Simulation summary

r2SCAN+rVV10 run on MgTe (Pmmn) (remark: without LO-TO splitting) finished: highest phonon wavenumber at q = 0 (without LO–TO splitting) = 294 1/cm
PBEsol run on B11 TiAu (P4/nmm, tetragonal), +3.38% [110]/[001] shear strain (remark: without LO-TO splitting) finished: highest phonon wavenumber at q = 0 (without LO–TO splitting) = 295 1/cm
r2SCAN run on rhombohedral TlPF₆ (R-3m, rhombohedral), biaxial ε∥ = +0.8%, (0001) plane (remark: without LO-TO splitting) finished: highest phonon wavenumber at q = 0 (without LO–TO splitting) = 796 1/cm
PET-OMat-S (machine-learned potential) run on tetragonal Al₅MoRh₄ (P4/mmm, tetragonal) (remark: without LO-TO splitting) finished: highest phonon wavenumber at q = 0 (without LO–TO splitting) = 391 1/cm
r2SCAN run on hexagonal Hf₅Ge₃ (P6₃/mcm, hexagonal) (remark: without LO-TO splitting) finished: highest phonon wavenumber at q = 0 (without LO–TO splitting) = 258 1/cm
SevenNet-0 (machine-learned potential) run on tetragonal TaVIr₆Al₄ (I4/mmm, tetragonal) (remark: without LO-TO splitting) finished: highest phonon wavenumber at q = 0 (without LO–TO splitting) = 383 1/cm
r2SCAN+rVV10 run on orthorhombic Ga₂Se₂S (Imm2, orthorhombic) (remark: without LO-TO splitting) finished: highest phonon wavenumber at q = 0 (without LO–TO splitting) = 390 1/cm
HSE06 run on orthorhombic W₂IrNi (Pmm2, orthorhombic), +3% axial strain in the [100] direction (remark: without LO-TO splitting) finished: highest phonon wavenumber at q = 0 (without LO–TO splitting) = 229 1/cm
r2SCAN+rVV10 run on monoclinic Sb₂Te₃ (C2/m, monoclinic) (remark: without LO-TO splitting) finished: highest phonon wavenumber at q = 0 (without LO–TO splitting) = 172 1/cm; vs lab value: Sb2Te3 (rhombohedral layered tetradymite type, R-3m): highest zone-centre phonon 165.3 cm⁻¹ (single crystal, 300 K, Raman spectroscopy)
HSE06 run on monoclinic NbMoSi₄ (C2/m, monoclinic), 1.5 GPa (remark: without LO-TO splitting) finished: highest phonon wavenumber at q = 0 (without LO–TO splitting) = 414 1/cm
LAK run on elpasolite Cs₂NaFeCl₆ (remark: without LO-TO splitting) finished: highest phonon wavenumber at q = 0 (without LO–TO splitting) = 293 1/cm; vs lab value: highest zone-centre phonon 299.7 cm⁻¹ (single crystal, 110 K, polarised Raman scattering)
LDA run on rhombohedral PbAs₂Te₄ (R-3m, rhombohedral) (remark: without LO-TO splitting) finished: highest phonon wavenumber at q = 0 (without LO–TO splitting) = 189 1/cm
PET-OMat-S (machine-learned potential) run on orthorhombic Cr₂Ir₃Pt₃ (Fmmm, orthorhombic) (remark: without LO-TO splitting) finished: highest phonon wavenumber at q = 0 (without LO–TO splitting) = 216 1/cm
PBEsol run on trigonal LiIrSe₂ (P-3m1, trigonal), same cell size and shape as LiIrS₂ (remark: without LO-TO splitting) finished: highest phonon wavenumber at q = 0 (without LO–TO splitting) = 403 1/cm
MACE-MPA-0 (machine-learned potential) run on orthorhombic RuIrCo₆ (Pmm2, orthorhombic) (remark: without LO-TO splitting) finished: highest phonon wavenumber at q = 0 (without LO–TO splitting) = 245 1/cm
PBEsol run on cubic Cr₃Al (Fm-3m, cubic) (remark: doubtful; without LO-TO splitting) finished: highest phonon wavenumber at q = 0 (without LO–TO splitting) = 384 1/cm
rVV10 run on C9H5N (P-1) (remark: without LO-TO splitting) finished: highest phonon wavenumber at q = 0 (without LO–TO splitting) = 3129 1/cm
r2SCAN run on cubic CsRbV₂N₄ (F-43m, cubic), -2% axial strain in the [110] direction (remark: without LO-TO splitting) finished: highest phonon wavenumber at q = 0 (without LO–TO splitting) = 1072 1/cm
r2SCAN run on rhombohedral Ba₄Ir₃NbO₁₂ (R-3m, rhombohedral) (remark: without LO-TO splitting) finished: highest phonon wavenumber at q = 0 (without LO–TO splitting) = 792 1/cm
HSE12 run on hexagonal HfV₂B₆ (P6/mmm, hexagonal) (remark: without LO-TO splitting) finished: highest phonon wavenumber at q = 0 (without LO–TO splitting) = 1024 1/cm
r2SCAN+rVV10 run on monoclinic Cu₂HgSiTe₃S (Cm, monoclinic) (remark: without LO-TO splitting) finished: highest phonon wavenumber at q = 0 (without LO–TO splitting) = 453 1/cm
PBEsol run on tetragonal RuCo₄Al₅ (P4/mmm, tetragonal) (remark: without LO-TO splitting) finished: highest phonon wavenumber at q = 0 (without LO–TO splitting) = 420 1/cm
PBEsol run on monoclinic ZnCd₂C₃N₆ (C2/m, monoclinic), biaxial ε∥ = +1%, (010) plane (remark: without LO-TO splitting) finished: highest phonon wavenumber at q = 0 (without LO–TO splitting) = 2014 1/cm
r2SCAN run on rhombohedral Ga₃BAs₄ (R3m, rhombohedral) (remark: without LO-TO splitting) finished: highest phonon wavenumber at q = 0 (without LO–TO splitting) = 637 1/cm
PBEsol run on CdSiAs2 (P-4m2) (remark: without LO-TO splitting) finished: highest phonon wavenumber at q = 0 (without LO–TO splitting) = 407 1/cm
PBEsol run on Rb2TaBr2I4 (I4/mmm) (remark: without LO-TO splitting) finished: highest phonon wavenumber at q = 0 (without LO–TO splitting) = 214 1/cm
r2SCAN run on orthorhombic MnScInS₃ (Cmcm, orthorhombic) (remark: has imaginary modes; without LO-TO splitting) finished: highest phonon wavenumber at q = 0 (without LO–TO splitting) = 357 1/cm
r2SCAN run on orthorhombic SrCuScSeS₂ (Cmcm, orthorhombic) (remark: without LO-TO splitting) finished: highest phonon wavenumber at q = 0 (without LO–TO splitting) = 312 1/cm
PBEsol run on orthorhombic SrO₂ (Cmcm, orthorhombic), +0.75% axial strain in the [001] direction (remark: without LO-TO splitting) finished: highest phonon wavenumber at q = 0 (without LO–TO splitting) = 900 1/cm; vs lab value: unstrained SrO2 (I4/mmm): highest zone-centre phonon 865 cm⁻¹ (powder, Raman)
B3LYP run on rhombohedral MgGe₃Se₄ (R3, rhombohedral) (remark: without LO-TO splitting) finished: highest phonon wavenumber at q = 0 (without LO–TO splitting) = 234 1/cm
r2SCAN run on LuLi6Se8 (Fm-3m) (remark: without LO-TO splitting) finished: highest phonon wavenumber at q = 0 (without LO–TO splitting) = 404 1/cm
SevenNet-l3i5 (machine-learned potential) run on orthorhombic PtPd₅ (Cmmm, orthorhombic) (remark: without LO-TO splitting) finished: highest phonon wavenumber at q = 0 (without LO–TO splitting) = 187 1/cm